Task: estimate the PBE result for Y2Lu2ON3 (P4/mmm, #123).
Answer: magnetic moment 0.0 μB per atom

Task: estimate the r2SCAN result for Ni2BaP2 (I4/mmm, #139).
Answer: formation enthalpy -0.9 eV per atom

Q: What does PBEsol give for ZrCoAs (F-43m) (remark: without LO-TO splitting)?
A: The highest optical phonon frequency at Γ is 258 cm^-1.

Task: estimate the r2SCAN result for NbLuB4 (P6/mmm, #191).
Answer: cell volume per atom 10 Å^3/atom

Q: What does LDA give for half-Heusler SnNiTi?
A: The cell volume per atom is 16 Å^3/atom.
As measured, it has a volume of 17.44 Å³/atom (diffraction).

Q: What does r2SCAN give for TlLaF6 (C2) (metal: Li, role: cathode)?
A: The average voltage vs. Li down to 1.5 V is 3.67 V, the specific capacity for lithium down to 1.5 V is 176 mAh/g and the ΔV/V0 after Li uptake to a lower cutoff of 1.5 V is 27 %.

Q: What does r2SCAN give for CuBa3Li2As3 (P3m1, #156)?
A: The crystal density is 4.99 g/cc, the signed distance to the hull of all other phases (positive above) is 23 meV/atom and the atomization energy per atom is 3.49 eV per atom.

Task: estimate the PBE+U result for Cu incorporated on the Cd sublattice (next to 4 S) in Cd2HgS2Se (P3m1, #156) (1/8 substitution) (remark: doubtful).
Answer: total spin magnetic moment of the cell 0.448 Bohr magnetons and largest local magnetic moment (spin contribution) 0.074 Bohr magnetons

Q: What does HSE06 give for BeHgS2 (I-42d, #122)?
A: The calculated energy gap is 2.5 eV.

Q: What does PBEsol+DMFT at 600 K, paramagnetic give for Y2Mn2O5 (C2/m) (double counting: following, kelvin: 600)?
A: The paramagnetic DFT+DMFT gap is 3.9 eV, the largest screened local moment along one axis from paramagnetic DMFT is 4.8 Bohr magnetons and the maximum DMFT instantaneous local moment √⟨m_z²⟩ is 4.85 Bohr magnetons.

Q: What does PBE give for Li2SnSe3 (Cc)?
A: The formation enthalpy is -0.8 eV per atom.

Q: What does PET-MAD, anharmonic (SCPH), on a structure that the potential relaxed and DFT didn't give for Zn2BeP2 (P42/nmc, #137) (temperature: 300)?
A: The static frequency of the softest supercell mode at 300 K from SCPH with an MLIP is -45 cm^-1, the lowest static phonon frequency among unit-cell-doubling modes at 300 K from SCPH using a machine-learning interatomic potential is -39 cm^-1, the static frequency of the lowest-lying zone-centre optic mode, provided it is polar, at 300 K by SCPH with a machine-learning interatomic potential is -45 cm^-1 and the σ^A (300 K, SCPH, MLIP, incl. zero-point motion) is 0.32.

Q: What does PBE give for C (Fd-3m) (at 8 GPa)?
A: The calculated lowest direct bandgap is 5.633 eV.
In experiments on C (diamond, Fd-3m) at ambient pressure, the smallest direct gap is 7.12 eV (natural diamond, onset of direct absorption, optical absorption).

Q: What does r2SCAN give for BC6 (R-3, #148)?
A: The calculated direct band gap is 1.16 eV.

Q: What does r2SCAN give for YTa2C3 (P-3m1)?
A: The cell volume per atom is 12 Å^3/atom.

Task: estimate the PET-OMat-S+D3(BJ) (machine-learned potential) result for Sc4C3 (R-3m).
Answer: lowest zone-centre optic mode frequency (negative when imaginary) 111.7 cm^-1